First-principles data

According to r2SCAN, delafossite silver indium oxide has a K0 of 127 GPa.
At the r2SCAN level, ThCuPO (P4/nmm) shows a K0 of 146 GPa.
At the r2SCAN+rVV10 level, MgCd3S4 (P-43m) shows a K0 of 62 GPa.
At the HSE06 level, Ba2SrAu (P4/mmm) shows a K0 of 16 GPa.
At the r2SCAN level, Hg8SeTe7 (Pmm2) shows a K0 of 41 GPa.
According to r2SCAN, Ti5CuSb2 (I4/mcm) has a K0 of 122 GPa.
According to r2SCAN, Lu3(SeO3)4F (P63) has a K0 of 52 GPa.
At the r2SCAN level, RhCu2Zn6 (C2/m) shows a K0 of 129 GPa.
At the r2SCAN level, La2Co2In (Cmmm) shows a K0 of 58 GPa.
According to r2SCAN, TcIr (P-6m2) has a K0 of 362 GPa.
According to r2SCAN+U, BaCu10O6 (P42212) has a K0 of 84 GPa.
According to r2SCAN+rVV10, Ba2NiIrSi2 (P-4m2) has a K0 of 31 GPa.
According to r2SCAN, Co5AuS8 (F-43m) has a K0 of 116 GPa.
According to r2SCAN, fluorite-type LaH2 (Fm-3m) has a K0 of 64 GPa. In the lab, it shows a bulk modulus of 66.7 GPa (at room temperature, by high-pressure x-ray diffraction).
According to r2SCAN, Ca2LiGa3Al4 (P-4m2) (in the unit cell of Ca2CuGa3Al4) has a K0 of 68 GPa.
At the r2SCAN+rVV10 level, Ba2Pd (P-3m1) shows a K0 of 14 GPa.